DFT results

Within r²SCAN+rVV10, MnPt3Te8 (R-3m, no. 166) is found to have a volume of 27.3 Å³ per atom.

Within WC, CaAg6Sn2 (P4/mmm, no. 123) is found to have a volume of 21.1 Å³ per atom.

InAl5As3Bi3 (P3m1, no. 156) was studied in DFT (PBEsol), where its volume equals 28.1 Å³ per atom.

CmMoO4Cl (Pc) was studied in r2SCAN meta-GGA, where its volume equals 15.4 Å³ per atom.

LiAg2VO4 (Pc, no. 7) was studied in r2SCAN meta-GGA, where its volume equals 13.2 Å³ per atom.

Within HSE06 hybrid DFT, chalcopyrite CdGeAs2 (at 0.5 GPa) is found to have a volume of 25.1 Å³ per atom.

WHf3O8 (Immm, no. 71) was studied in PET-OMat-S (machine-learned potential), where its volume equals 12.6 Å³ per atom.

Within r2SCAN meta-GGA, NbWPtCu (Pmm2, no. 25) is found to have a volume of 15.0 Å³ per atom.

NaHg(SO4)F (C2/c, no. 15) was studied in r2SCAN meta-GGA, where its volume equals 13.9 Å³ per atom.

WCl6 (R-3) was studied in vdW-DF3-opt2, where its volume equals 24.7 Å³ per atom. Experiment gives it a volume of 25.50 Å³/atom (diffraction).

Within r²SCAN+U, Mn2O3 (R-3, no. 148) is found to have a volume of 10.0 Å³ per atom. In experiments on it, the volume is 9.87 Å³/atom (diffraction).

Ca2PtSe (R-3m, no. 166) was studied in r2SCAN meta-GGA, where its volume equals 25.5 Å³ per atom.

MnNiSeS3 (Cm, no. 8) was studied in rev-vdW-DF2, where its volume equals 16.9 Å³ per atom.

Ag2Bi2SeS5 (Cm, no. 8) (at 3 GPa) was studied in r2SCAN meta-GGA, where its volume equals 23.9 Å³ per atom.

Within r2SCAN meta-GGA, KAuI2 (C2/m, no. 12) is found to have a volume of 54.9 Å³ per atom.

Within r2SCAN meta-GGA, Ba8LaYO10 (P4) is found to have a volume of 19.9 Å³ per atom.